Values from experiment

formula & method & volume of the unit cell \\
\hline
C13H17Cl2N5O2Pt (P-1, Z = 2, 301 K, diffraction) & experiment & 881.2 Å³, or 11.02 Å³ per atom \\
RbLiH4S2N2O6 (P-1, 64 atoms per cell, diffraction) & experiment & 774.3 Å³, or 12.10 Å³ per atom \\
LaRhO3 (Pnma, 20 atoms per cell, 294 K, diffraction) & experiment & 248.7 Å³, or 12.43 Å³ per atom \\
Al5Mo (P6322, Z = 2, diffraction) & experiment & 185.1 Å³, or 15.43 Å³ per atom \\
YPtSb (F-43m, Z = 4, powder) & experiment & 278.7 Å³, or 23.23 Å³ per atom \\
MgNi2 (hexagonal, P63/mmc, 24 atoms per cell) & experiment & 317.3 Å³, or 13.22 Å³ per atom \\
HoAsO4 (zircon, I41/amd, 24 atoms per cell) & experiment & 314.3 Å³, or 13.10 Å³ per atom \\
ZrB2 (P6/mmm, Z = 1) & experiment & 30.7 Å³, or 10.23 Å³ per atom \\